Calculations on Li4RuH6 (space group R-3c) with DFT-r2SCAN yield a mean Li on-site force constant of 45 N/m, a mean Ru on-site force constant of 492 N/m and a mean H on-site force constant of 78 N/m. Calculations on hexagonal NiZr5As3 (space group No. 193) with DFT-r2SCAN yield a ρ × λ (worst axis) of 35.0 ×10⁻¹⁶ Ω m². Calculations on tetragonal Ni3FeTi8 (space group No. 123) with DFT-r2SCAN yield a G of 67.8 GPa, a tensile modulus of 177 GPa, a lateral contraction ratio ν of 0.31, a crystallographic density Dx of 5.94 g/cm³, a bulk modulus under hydrostatic loading of 154 GPa and an A^U of 0.24. With DFT-r2SCAN, we obtain for orthorhombic Y3Ba3NaSi6O20 (space group No. 40) a bandgap pressure coefficient αP of 44.9 meV/GPa, a calculated band gap volume deformation potential of -4.24 eV, a calculated rate of change of the minimum vertical gap with the natural logarithm of volume of -4.11 eV and a bulk modulus under hydrostatic loading of 94.5 GPa. With r²SCAN+rVV10, we obtain for monoclinic C6H6CaCl2N2O (space group No. 7) (remark: without LO-TO splitting) a highest phonon wavenumber at q = 0 (without LO–TO splitting) of 3509 cm⁻¹. With DFT-HSE06, we obtain for monoclinic Y3GeTe2 (space group No. 12) a calculated band gap of 0.00 eV. With Boltzmann equation in r²SCAN+D4, we obtain for γ-GaSe a fractional contribution of intermode tunnelling to κph at T = 300 K from the phonon Boltzmann equation in r2SCAN of 0.17 %, an average κ_lat (r2SCAN+vdW, 300 K) of 18.3 W/mK, an average relative linewidth ⟨Γ/ω⟩ at 300 K from the r2SCAN phonon Boltzmann equation of 0.68 %, a 300 K lattice thermal conductivity (LTC) in the lowest-κ direction from r2SCAN Boltzmann transport calculations of 1.77 W/mK and an anisotropy factor κ_lat(max)/κ_lat(min) at T = 300 K from the BTE with the r2SCAN meta-GGA of 15.09. Measurements on GaSe (P-6m2) find a thermal conductivity of 2 W/(m K) (single crystal, along c, 300 K, read from curves of Guseinov & Rasulov 1966). Calculations on rhombohedral ordered Li0.5K0.5PbCl3 (space group No. 146) with MS1 yield a calculated band gap of 3.75 eV.